DFT results

compound	symmetry	system	method	remark	result	experimental value
MnPdCl6	R-3	-	PBE+U	-	net spin moment 0.00 μ_B/atom	-
K5AgSe3	P-62m	-	SevenNet-l3i5 (machine-learned potential)	-	ΔEf -0.90 eV/atom	-
β-HGaO2	-	-	GGA-PBEsol	-	average volume per atom 7.8 Å3/atom	HGaO2 (Pnma): volume = 8.22 Å³/atom (293 K, diffraction)
BaRh3In2	P6/mmm	no spin	r²SCAN	-	ΔEf -0.46 eV/atom	-
CsCl-type TiRu	-	+0.5% biaxial strain in the (001) plane	GGA-PBEsol	without LO-TO splitting	highest optical phonon frequency at Γ 226 1/cm	-
YAl2N3	P-3m1	-	GGA-PBEsol	-	lowest optical-branch frequency at the BZ center (negative for an imaginary mode) 138.1 1/cm	-
TiNbMoC2	R3m	-	r²SCAN	-	C33 449.1 GPa; C44 105.3 GPa; Drude plasma energy ħω_p averaged over directions 4.191 eV; in-plane Drude plasma frequency 4.189 eV; c-axis Drude plasma frequency 4.194 eV; direction-averaged resistivity scaling figure of merit (ρ0λ) 15.01 10⁻¹⁶ Ω m²	-
LiFe2Ni6Ge4	P6/mmm	-	r²SCAN	-	density 7.69 g cm⁻³; energy relative to the most stable decomposition products 73 meV atom⁻¹; E_coh per atom 4.36 eV/atom; D(EF) 0.40 per eV per atom	-